InTiO [C2] | r2SCAN meta-GGA | density 6.23 g/cm³ | cohesive energy 5.14 eV/atom | states at Fermi level 0.24 per eV per atom
NaCr₃O₈ [C2/m] | r²SCAN+U | distance to the next valence band of its spin 0.06 eV
Ca₂BiInO₆ [R3̄] | r2SCAN meta-GGA | electron density of states mass 0.46 m_e | effective density of conduction states at 300 K 7.9e+18 per cm³ | distance to the next conduction band 4.48 eV | hole mass 2.6 m_e | hole density of states mass 10 m_e | effective density of valence states at 300 K 8e+20 per cm³
BaCrTeO₆ [C2] | r2SCAN meta-GGA | mean spins with what they induce (Cr) 2 μB
ZnAlSbSe [R3m] | r²SCAN+rVV10 | formation energy -0.50 eV/atom
RbRhSe2 [R-3m] | PET-OMat-S (machine-learned potential) | bulk modulus 50 GPa
Sm₃GaO₆ [Cmc2₁] | r2SCAN meta-GGA | volume 14.2 Å³/atom [measured: volume 14.28 Å³/atom (diffraction)]
monoclinic vanadium(IV) telluride [C2/m], two-dimensional structure, 1 layer | rVV10 | calculated band gap 0.00 eV
Tl₃MnCr₃Se₈ [R3̄m] | r2SCAN meta-GGA | field gradient Vzz (Tl) -11.5 ×10²¹ V/m² | field gradient's asymmetry (Tl) 0.02 | field gradient Vzz (Mn) 0.83 ×10²¹ V/m² | field gradient's asymmetry (Mn) 0.00 | quadrupole coupling size (Mn) 6.60 MHz | highest NQR line (Mn) 1.98 MHz
Eu2Zn(BO3)2 [C2/m] | r2SCAN meta-GGA | mean Bader basin volume (Eu) 17.1 Å³ | mean Bader basin volume (Zn) 8.8 Å³ | mean Bader basin volume (B) 1.6 Å³ | mean Bader basin volume (O) 13.2 Å³
Pt₅Se₆Te₄ [P3̄m1], +1.5% uniaxial strain along [1-100] | rVV10 | density of states within about 0.4 eV of the Fermi level 0.394 states/eV per atom | energy relative to the unstrained cell 1.670 meV/atom | uniaxial stress, positive in tension 1.555 GPa
C₄H₆K₂MoO₁₁ [P2₁] | r²SCAN+U+rVV10 | nearest neighbours (H–O) 0.97 Å | nearest neighbours (H–C) 1.09 Å | nearest neighbours (C–O) 1.22 Å | nearest neighbours (O–O) 1.46 Å | nearest neighbours (Mo–O) 1.70 Å | nearest neighbours (K–O) 2.65 Å
LiAcOI₂ [P4/nmm] | r²SCAN shifted to the HSE06 gap + spin-orbit coupling | refractive index at 589 nm (across c) 2.11 | refractive index at 589 nm (along c) 2.08
Sc2HfS5 [C2/m], temperature: 300 | Boltzmann equation in r²SCAN+rVV10 | mean lattice thermal conductivity at 300 K by the Boltzmann equation in r2SCAN 6.31 W/(m K) | lattice thermal conductivity in r2SCAN with dispersion forces at 300 K in the worst direction 3.31 W/(m K) | ratio of the lattice thermal conductivity in r2SCAN with dispersion forces at 300 K in the best direction to that in the worst 2.9 | mean width of the phonons, as a share of their frequency, in r2SCAN with dispersion forces at 300 K 1.9 % | share of the lattice thermal conductivity that is tunnelling between modes at 300 K by the Boltzmann equation in r2SCAN 3.00 %
Cd₂SnSiP₄ [I4̄], P-on-Sn antisite defect | the study of a defect in HSE06 (with r²SCAN's lattice and size correction) | defect's donor level by HSE06, below the conduction-band bottom 0.31 eV | defect's acceptor level by HSE06, above the valence-band top 1.73 eV | defect's deepest level by HSE06, from the nearer band edge 0.31 eV
CdGaF5·7H2O [P-1] | r²SCAN+rVV10 | field gradient Vzz (Cd) 1.49 ×10²¹ V/m² | field gradient's asymmetry (Cd) 0.68 | field gradient Vzz (Ga) 1.90 ×10²¹ V/m² | field gradient's asymmetry (Ga) 0.10 | quadrupole coupling size (Ga) 7.84 MHz | highest NQR line (Ga) 3.93 MHz
YMn₄P₂ [P4₂/mnm] | r2SCAN meta-GGA | states at the Fermi level per eV per atom of its element (Y 4d) 0.51 | states at the Fermi level per eV per atom of its element (Mn 3d) 0.81 | states at the Fermi level per eV per atom of its element (P 3p) 0.094
ZnCo₃(P₂O₇)₂ [P2₁/c] | r²SCAN+U | electrons per atom (filled shells, O 2p) 5.1 | band centre from the valence band top (filled shells, O 2p) -3.84 eV
LaIr3P2 [C2/m] | r2SCAN meta-GGA | nearest neighbours (Ir–P) 2.26 Å | nearest neighbours (La–P) 2.99 Å | nearest neighbours (La–Ir) 3.07 Å
Na3Sr2WO6 [C2/m] | r²SCAN+U | electron effective mass 4.20 m_e
Al2BiSbO8 [Cmmm] | r²SCANh (remark: doubtful) | calculated widest gap near the Fermi level 1.869 eV
LiMgSc₈Ag₂Zn₄ [P2/m] | PET-OMat-S (machine-learned potential) | volume 19.9 Å³/atom
CeCd₃As₃ [Cmcm] | r²SCAN+rVV10 | band centre from the valence band top (filled shells, As 4s) -10.84 eV | electrons per atom (filled shells, As 4p) 4.4 | band centre from the valence band top (filled shells, As 4p) -2.54 eV
La₃FeAl₃Ge₂ [P6̄2m] | r2SCAN meta-GGA | largest spin moment within a sphere 2.53 μB
C₁₀H₂₀MnO₁₂ [P1̄] | r²SCAN+U+rVV10 | electron mass (at 11° from [1−10]) 1.1 m_e | electron mass (at 20° from [110]) 3.0 m_e
Zr₆AsCl₁₅ [Im3̄m] | r²SCAN + spin-orbit coupling | r2SCAN gap with the coupling 1.48 eV
NaAgF₂ [P2₁/m] | PET-MAD-S 1.6 (machine-learned potential) | formation energy -2.07 eV/atom
HfCoNi [Imma], (121) face | r2SCAN meta-GGA | adsorption energy of C by r2SCAN 0.663 eV | adsorption energy of CH3 by r2SCAN -0.29 eV | adsorption energy of C less that of CH3 by r2SCAN 0.95 eV
C₈H₆Cl₄CuN₄ [P2₁/c] | r²SCAN+rVV10 | volume 12.3 Å³/atom [measured: volume 12.70 Å³/atom (123 K, diffraction)]
SrMg₂P₂O₈ [R3m] | HSE06+BSE | binding energy of the lowest direct exciton 0.706 eV | refractive index at 589 nm with excitons 1.810
Ir₂Zn₂Ga [P4/mbm] | r2SCAN meta-GGA | interband ε2 (0.5 eV) 2.9 | interband ε2 (0.75 eV) 6.2 | interband ε2 (1 eV) 15 | interband ε2 (1.25 eV) 11 | interband ε2 (1.5 eV) 15 | interband ε2 (2 eV) 13
YBi₃Ru₄O₁₄ [R3̄m] | r2SCAN meta-GGA | resistivity times mean free path along worst axis 47.6 ×10⁻¹⁶ Ω m² | spin polarisation of current -3 %